{"formula": "γ′-Ni3Al", "xc": "r²SCAN", "calculated energy gap [eV]": 0.0, "expt.": "band gap 0 eV (Cu3Au type, a metal, no gap)"}
{"formula": "Mg2Sc2Cu3Zn", "sg": "P-4m2", "case": "using the Mg2Sc2Au3Zn cell parameters", "xc": "r²SCAN", "intrinsic resistivity at 300 K [μΩ·cm]": 25}
{"formula": "Ac2O3", "sg": "P-3m1", "case": "at 8 GPa", "xc": "r²SCAN", "softest optical mode frequency at q = 0 (negative if unstable) [cm^-1]": 88.38}
{"formula": "Zr6AgZn5", "sg": "Immm", "xc": "r²SCAN", "EFG tensor eigenvalue Vzz for Ag [×10²¹ V/m²]": -0.38, "EFG asymmetry (Ag)": 0.58}
{"formula": "NaCl-type CdSe", "case": "under biaxial strain of +2% in the (001) plane", "xc": "HSE12", "remark": "doubtful", "calculated energy gap [eV]": 0.7, "expt.": "unstrained CdSe (P63mc): band gap 1.74 eV (300 K)"}
{"formula": "AgCO2N6", "sg": "P2/c", "xc": "r²SCAN", "EFG tensor eigenvalue Vzz for C [×10²¹ V/m²]": -1.15, "EFG asymmetry (C)": 0.62}
{"formula": "CuZn (110) on top of B-terminated NbB2 (0001)", "xc": "r2SCAN+rVV10", "interfacial work of separation [J m⁻²]": 2.86, "work of adhesion (capped at twice the metal surface energy) [J m⁻²]": 2.86, "contact angle [°]": 40, "separation between the metal and substrate slabs [Å]": 1.91}
{"formula": "ScAgSn2Se4", "sg": "P-1", "case": "P-1 ordering", "xc": "r²SCAN", "volume [Å^3/atom]": 25}
{"formula": "CaYGa4", "sg": "P6/mmm", "xc": "r²SCAN", "ρ × λ (worst axis) [×10⁻¹⁶ Ω m²]": 62.2}
{"formula": "Dy2Sn2O7", "sg": "Fd-3m", "xc": "r²SCAN", "Dy root mean square displacement (1D RMSD) at 298 K [Å]": 0.073, "Sn root mean square displacement (1D RMSD) at 298 K [Å]": 0.052, "O root mean square displacement (1D RMSD) at 298 K [Å]": 0.075}
{"formula": "Mg3SeS2", "sg": "Immm", "case": "missing Mg atom (V_Mg), site at 0 0 0, multiplicity 2, Wyckoff letter a", "xc": "r2SCAN with HSE06 band edges", "remark": "further charges may be stable", "no. of unpaired electrons for defect charge +2": 0.00, "no. of unpaired electrons for defect charge -1": 1, "no. of unpaired electrons for defect charge -2": 0.00}
{"formula": "Al5As3S3", "sg": "Pmm2", "case": "missing S atom (V_S), 2h position, fractional coordinates 0.5, 0.34, 0.27, optimal growth conditions for forming this defect", "xc": "r2SCAN with HSE06 band edges", "defect formation energy of the +2 charge state for EF at the valence band edge [eV]": 0.39, "defect formation energy of the +1 charge state for EF at the valence band edge [eV]": 1.93, "defect formation energy of the 0 charge state for EF at the valence band edge [eV]": 1.92, "defect formation energy of the -1 charge state for EF at the valence band edge [eV]": 3.57, "defect formation energy of the -2 charge state for EF at the valence band edge [eV]": 5.72}
{"formula": "YIr4Si2", "sg": "P42/mnm", "xc": "r²SCAN", "E_f [eV atom⁻¹]": -0.9}
{"formula": "ferroselite (FeSe2)", "case": "F substituting for Se (F_Se)", "xc": "r2SCAN with HSE06 band edges", "zero-phonon line for hole capture in charge state -1 [eV]": 0.93, "reorganization energy for hole capture by the q = -1 defect [eV]": 0.19, "mean phonon energy Eph for capture of a hole by the -1 charge state [meV]": 28, "lower limit of the Huang-Rhys parameter for hole capture at q = -1": 6.9, "classical activation barrier to radiationless hole capture at a centre of charge -1 [eV]": 0.69, "free-to-bound emission peak (radiative hole capture, initial q = -1) [eV]": 0.73}
{"formula": "D019 Ti3Ga", "sg": "P63/mmc", "xc": "LDA", "volume [Å^3/atom]": 15, "expt.": "volume 16.54 Å³/atom (diffraction)"}
{"formula": "TiIr", "sg": "Pm-3m", "xc": "r²SCAN", "calculated density [g/cm3]": 13.30, "energy of cohesion [eV atom⁻¹]": 6.75, "total DOS at the Fermi energy [per eV per atom]": 0.962}
{"formula": "ScCu4Cd", "sg": "F-43m", "xc": "MACE-MPA-0 (machine-learned potential)", "E_f [eV atom⁻¹]": -0.2}
{"formula": "PtPdSe4", "sg": "P21/c", "xc": "HSE", "calculated minimum vertical band gap [eV]": 1.515}
{"formula": "Na6Mo10O33", "sg": "P-1", "xc": "r²SCAN", "energy above hull (E_hull) [meV atom⁻¹]": 17, "energy of cohesion [eV atom⁻¹]": 5.34, "calculated density [g/cm3]": 4.00}
{"formula": "SrSnVF6", "sg": "P-31c", "xc": "r2SCAN+U", "calculated smallest direct gap [eV]": 1.52, "calculated electronic band gap Eg with SOC included [eV]": 1.46}
{"formula": "TlBaPrSc2Se2S4", "sg": "Cc", "case": "(010) surface", "xc": "r²SCAN", "specific surface energy [J m⁻²]": 0.5}
{"formula": "Hf2Ti4Ga3N3", "sg": "C2/c", "xc": "r²SCAN", "Hf 5d partial density of states at the Fermi level per eV per Hf atom": 0.38, "Ti 3d partial density of states at the Fermi level per eV per Ti atom": 0.72, "Ga 4s partial density of states at the Fermi level per eV per Ga atom": 0.015, "Ga 4p partial density of states at the Fermi level per eV per Ga atom": 0.14, "N 2p partial density of states at the Fermi level per eV per N atom": 0.042}
{"formula": "Ti3N", "sg": "R-3c", "xc": "mBEEF", "E_f [eV atom⁻¹]": -1.0}
{"formula": "CrAsTe", "sg": "Pca21", "xc": "r²SCAN", "shear modulus [GPa]": 54.0, "Young's modulus E [GPa]": 131, "transverse contraction ratio": 0.21, "calculated density [g/cm3]": 6.45, "inverse volume compressibility [GPa]": 76.1, "universal anisotropic index": 0.11}